Computed values

* Ca3PBr3 [Pm-3m], -1.5% uniaxial strain along [001]: r2SCAN meta-GGA volume 28.5 Å³ per atom
* Sc2PSe [R-3m]: r2SCAN meta-GGA volume 19.6 Å³ per atom
* Pb3SnTe4 [C2/m]: LAK volume 36.9 Å³ per atom
* CdBeO2 [P-42_1m]: r2SCAN meta-GGA volume 10.2 Å³ per atom
* Ba2SrLa3N3O3 [Cm]: r2SCAN+D3(BJ) volume 19.1 Å³ per atom
* MnNi6Be3Si2 [P4/nmm]: revTPSS volume 9.9 Å³ per atom
* Mg2PbHg9S6Te6 [Cm]: r2SCAN meta-GGA volume 30.8 Å³ per atom
* Zr2MnZn [P4/mmm], at 7.5 GPa: r2SCAN+rVV10 volume 16.2 Å³ per atom
* CaSrNF [R3m]: HSE06 hybrid DFT volume 17.9 Å³ per atom
* SrPdRuGe2 [F222]: r2SCAN meta-GGA volume 19.4 Å³ per atom
* C14H12Cl2O2 [P-1]: r2SCAN+rVV10 volume 10.0 Å³ per atom
* YPd4Si2 [Pnma]: r2SCAN meta-GGA volume 15.9 Å³ per atom
* Ti4CoGa [P4/mcc], no spin: r2SCAN meta-GGA volume 15.7 Å³ per atom
* Na5AgGe2S7 [C2/c]: r2SCAN meta-GGA volume 22.4 Å³ per atom; vs lab value: volume 22.52 Å³/atom (296 K, diffraction)
* Pb2MgNSb [P4/mmm]: r2SCAN meta-GGA volume 23.1 Å³ per atom
* HfScZn2 [Fm-3m]: GGA-PBEsol volume 17.6 Å³ per atom